Simulation summary

LaGa6Al (P4/mmm); DFT (r2SCAN); volume: 20.0 Å³/atom
AlPt₇Ca₂P₃ (No. 119); DFT (r2SCAN); volume: 16.7 Å³/atom
Lu₃LaAs₄ (No. 65); PET-OMat-S (machine-learned potential); volume: 24.8 Å³/atom
hexagonal lanthanum sesquioxide (No. 164); revTPSS; volume: 16.3 Å³/atom [experiment: La2O3 (Ia-3): volume 18.62 Å³/atom (diffraction)]
Ti₃HfCa₄Si₄O₂₀ (No. 2); PBE0; volume: 11.8 Å³/atom
Al₃InAsSb₃ (No. 156); DFT-LDA; volume: 27.9 Å³/atom
Ir₈Ge (No. 139); DFT (PBEsol); volume: 14.2 Å³/atom
YMoF6 (R-3); r²SCAN+U; volume: 17.9 Å³/atom
delafossite copper aluminum dioxide (No. 166); r²SCAN+U; volume: 9.9 Å³/atom [experiment: volume 10.04 Å³/atom (diffraction)]
rock-salt lanthanum monotelluride (No. 225); r²SCAN+rVV10, at 300 K with vibrations; volume: 34.1 Å³/atom [experiment: volume 33.22 Å³/atom (diffraction)]
Cu₂CaAs₂ (No. 164); DFT (PBEsol); volume: 18.6 Å³/atom
BPS₄ (boron thiophosphate) (No. 23); rev-vdW-DF2; volume: 21.6 Å³/atom [experiment: volume 22.15 Å³/atom (diffraction)]
SnₓGe₁₋ₓO₂ (x = 0.619) (No. 136), random substitutional alloy; DFT (r2SCAN); volume: 11.0 Å³/atom
Sn₃Ir₂Hf₃ (No. 189); DFT (r2SCAN); volume: 19.8 Å³/atom
SnTi₂O₅ (No. 14); r²SCAN+rVV10; volume: 12.1 Å³/atom
Li₂Ge₂O₅ (lithium digermanate) (No. 37); hybrid DFT (HSE06); volume: 12.6 Å³/atom
HfRaSi₃O₉ (No. 188); DFT (r2SCAN); volume: 14.5 Å³/atom
α-anhydrous magnesium chloride; PET-MAD-S 1.6+D3(BJ) (machine-learned potential); volume: 22.1 Å³/atom [experiment: volume 21.88 Å³/atom (diffraction)]
C₂₂H₂₈I₂N₄Ni (No. 2); r²SCAN+rVV10; volume: 10.2 Å³/atom
TiNbBi2 (P4mm); r²SCAN+D4; volume: 24.8 Å³/atom
Cu₂AsO₄Cl (No. 11); DFT (r2SCAN); volume: 14.0 Å³/atom [experiment: volume 13.96 Å³/atom (diffraction)]
AuCd₂Li₃O₆ (No. 12); DFT (r2SCAN); volume: 11.1 Å³/atom
Zn₃Ni₄Mn (No. 139); DFT (r2SCAN); volume: 11.7 Å³/atom
Mn3V2O8 (I-4); r²SCAN+U; volume: 12.3 Å³/atom [experiment: Mn3V2O8 (Cmce): volume 11.99 Å³/atom (diffraction)]